Computed values

## CrB-type YSi, biaxially strained by +1.5% in the (100) plane
DFT (r2SCAN) results
lattice constant a: 4.248 Å
lattice constant b: 10.72 Å
lattice constant c: 3.896 Å
density: 4.379 g/cm³
mean distance to the nearest neighbour: 2.747 Å
shortest distance from Si to its first shell of neighbours: 2.529 Å
expt.: YSi (orthorhombic Cmcm): a = 4.26, b = 10.53, c = 3.83 Å (300 K, powder XRD, on the paper's own axes); unstrained YSi (Cmcm): density 4.53 g/cm³ (X-ray)

## Co<sub>3</sub>Ni<sub>7</sub> in No. 38, under uniaxial strain of +1% in the [100] direction
DFT-PBEsol results
lattice constant a: 3.508 Å
lattice constant b: 3.463 Å
lattice constant c: 17.13 Å
density: 9.380 g/cm³
mean distance to the nearest neighbour: 2.427 Å
shortest distance from Ni to its first shell of neighbours: 2.420 Å

## Fe2(SeO3)3 in P63/m
rVV10 results
lattice constant a: 7.898 Å
lattice constant c: 7.450 Å
expt.: a = 7.872, c = 7.326 Å (single crystal, single-crystal X-ray diffraction)

## Ba5Hf4S13 in I4/mmm
DFT (r2SCAN) results
lattice constant a: 4.976 Å
lattice constant c: 45.53 Å
density: 5.354 g/cm³
mean distance to the nearest neighbour: 2.679 Å